RhI3 (space group C2/m, monoclinic) / r²SCAN+rVV10 / calculated Eg (direct) 1.27 eV [experimental value: optical gap 1.2 eV (powder)]
goethite (FeO(OH)) (space group Pnma), at 600 K / r²SCAN+U / lattice thermal conductivity κL of an individual 100 nm crystallite along the a axis 3.5 W/(m K) / phonon thermal conductivity in the b direction inside one 100 nm grain 7.2 W/(m K) / c-axis κph within one 100 nm crystallite 3.6 W/(m K)
(10-10)-oriented Al3RhSc3Si2 surface (space group P-62m, hexagonal), film thickness 22.8 Å / vdW-DF3-opt2 (remark: doubtful: it includes the strain energy of another functional's geometry) / surface energy per unit area 1.69 J m-2
Ba2SrPt4Sn3 (space group P-4m2) / r²SCAN / Sr quadrupolar coupling constant CQ (absolute value) 66.8 MHz / highest ν_NQR(Sr) 11.1 MHz
Mg4Rh2PdAu (space group R-3m) / r²SCAN / rigidity modulus 60.7 GPa / Young's modulus E 155 GPa / Poisson's ratio 0.28 / mass density 8.18 g/cc / bulk modulus (K) 117 GPa / AU 0.38
Cd2SeS (space group P3m1), Cr on Cd's site, site 1b at 1/3 2/3 0.48 / HSE / transition level ε(+1/0) measured from the VBM 0.63 eV / transition level ε(+1/0) measured down from the CBM 1.10 eV
IrEr6I10 (space group P-1, triclinic) / r²SCAN+rVV10 (remark: 4f levels left out; 4f moments left out) / linear pressure coefficient of Eg -28.7 meV/GPa / calculated dE_g/d ln V 0.64 eV / calculated slope of the minimum direct gap vs. ln(V/V0) 0.67 eV / slope of ln(magnetic moment) vs. ln(volume) 0.25 / bulk modulus (K) 22.3 GPa
Fr6IBr5 (space group C2/m, monoclinic) / r²SCAN+rVV10 / hull distance 59 meV atom⁻¹ / mass density 5.01 g/cc / energy of formation including the spin-orbit interaction -1.891 eV atom⁻¹
RbAs2Se4 (space group P-1) / r²SCAN+rVV10 / energy separation between the two highest valence bands 0.29 eV
Ag2Au (space group C2/m) / r²SCAN / real part of the dielectric function at 633 nm -16 / imaginary part of the dielectric constant at a wavelength of 633 nm 3.8
Ti3HfO8 (space group Immm, orthorhombic) / r²SCAN / hole conductivity effective mass (directional harmonic mean) 2.293 m_0
SnSrP (space group P4/nmm, tetragonal) / r²SCAN + spin-orbit coupling (remark: The undoped crystal's own electrons and holes change the coefficient by 10 μV/K or more up to 10²¹ per cm³ at 300 K, up to 10²¹ at 600 K and up to 10²¹ at 900 K, and the second set's often at heavier doping and lower temperature too. Those values, of which some even have their sign reversed, hang on the overlap, and on giving electrons and holes the same relaxation time. r2SCAN can close a real gap. HSE06 gives these bands no gap) / undoped Seebeck coefficient α at 900 K (scattering rate ∝ DOS) -14 μV K⁻¹
ScCu6Al6 (space group Immm) / r²SCAN / absorption cross section per particle volume (C_abs/V) for a small sphere immersed in water, 400 to 700 nm 14 μm²/μm³ / absorption cross section per particle volume (C_abs/V) for a small sphere immersed in water, 700 to 1350 nm 4.8 μm²/μm³
lead hafnate/barium stannate heterojunction grown on SrHfO3(001) / a dielectric-dependent hybrid + spin-orbit coupling (remark: this method failed a lab check: barrier for electrons) / conduction band discontinuity ΔEc (positive if higher in BaSnO3) -1.572 eV
cubic antiperovskite Sr3GeO (space group Pm-3m) / HSE / lowest optical phonon frequency at Γ (imaginary shown as negative) 73.76 cm-1
AgSO4 (space group I-4, tetragonal) / r²SCAN / K/G 1.36 / longitudinal sound velocity 3.75 km s⁻¹ / transverse sound velocity 2.28 km s⁻¹ / average sound velocity 2.52 km s⁻¹ / Debye temperature 315 K / minimum lattice thermal conductivity κ_min 0.82 W/(m K)
Cu3La2Ge5 (space group Ibam, orthorhombic) / r²SCAN / unscreened Drude plasma energy 4.40 eV / minimum unscreened plasma energy over polarizations 3.13 eV / energy of the lowest-lying plasmon 14.76 eV / plasmonic FOM (−Re ε/Im ε) at 633 nm 0.11 / solar absorptivity of the opaque material 38 % / daylight transmittance of a 10 nm film 19 %
InAuSr (space group P-62m, hexagonal) / r²SCAN / Fermi-level DOS including spin-orbit effects 0.54 per eV per atom
1T-HfSe2, Hf 4f7/2 core level / HSE / EB referred to the valence-band maximum (VBM) 15.57 eV
BiPd6Ce (space group P4/mmm, tetragonal) / r²SCAN / atomic volume 17.4 Å3/atom
Mo3S4 (space group P-1, triclinic) / r²SCAN / square root of the per-axis mean-square displacement (MSD) of Mo at 298 K 0.059 angstrom / square root of the per-axis mean-square displacement (MSD) of S at 298 K 0.067 angstrom
Si (space group P-62m) / r²SCAN / atomic volume 14.0 Å3/atom [experimental value: Si (Fd-3m): volume 20.02 Å³/atom (298 K, diffraction)]
Bi4ZnMgBa2 (space group I-4m2, tetragonal) / r²SCAN+rVV10 / closest Mg–Bi contact distance 2.90 angstrom / closest Zn–Bi contact distance 2.90 angstrom / nearest-neighbour spacing d(Bi–Bi) 3.27 angstrom / closest Ba–Bi contact distance 3.62 angstrom
Nb3C2P (space group P6_3/mmc, hexagonal) / r²SCAN / ħω_p 4.24 eV / root-mean-square Fermi velocity 4.17 ×10⁵ m/s / resistivity–mean free path product (ρλ) 12.5 ×10⁻¹⁶ Ω m² / minimum unscreened plasma frequency 3.78 eV / maximum Drude plasma frequency 5.03 eV / product of bulk resistivity and mean free path (ρ0λ) along the optimal axis 9.21 ×10⁻¹⁶ Ω m²
apatite-type Ba5P3O12Br / r²SCAN / electron occupation of the 5p subshell per barium atom 5.9 / centroid of the occupied Ba 5p PDOS (E_VBM = 0) -10.28 eV / electron occupation of the 3p subshell per phosphorus atom 1.1 / centroid of the occupied P 3p PDOS (E_VBM = 0) -4.40 eV / electron occupation of the 2p subshell per oxygen atom 5.2 / centroid of the occupied O 2p PDOS (E_VBM = 0) -2.14 eV
wurtzite MgO / r²SCAN + spin-orbit coupling / spin splitting of the valence band 0.00 meV / spin-orbit-induced spin splitting in the conduction band 0.00 meV
fluoroperovskite CaTlF3 / MS1 / ΔHf -3.00 eV atom⁻¹
LaPO4 (space group Cmcm, orthorhombic) / r²SCAN / electron occupation of the 5d subshell per lanthanum atom 1.0 / centroid of the occupied La 5d PDOS (E_VBM = 0) -3.07 eV / electron occupation of the 4f subshell per lanthanum atom 0.2 / centroid of the occupied La 4f PDOS (E_VBM = 0) -2.05 eV / electron occupation of the 3p subshell per phosphorus atom 1.0 / centroid of the occupied P 3p PDOS (E_VBM = 0) -4.76 eV
Hg3PuTe2F6 (space group C2/m) / r²SCAN+rVV10 / total magnetic moment per atom 0.33 μB/atom
MgSc3O (space group Cmmm) / optB88-vdW (remark: doubtful: it includes the strain energy of another functional's geometry) / ΔE (vs. Pm-3m phase) 19.66 meV atom⁻¹
Ga4CdP4S (space group R3m, rhombohedral), sulfur-on-phosphorus antisite, under growth conditions most conducive to the defect, on the 3a site at (0, 0, 0.05) / r²SCAN with HSE06 band edges / defect formation enthalpy with the Fermi energy at midgap 0.31 eV
GaCu2La (space group R-3m, rhombohedral) / HSE / calculated energy gap 0.00 eV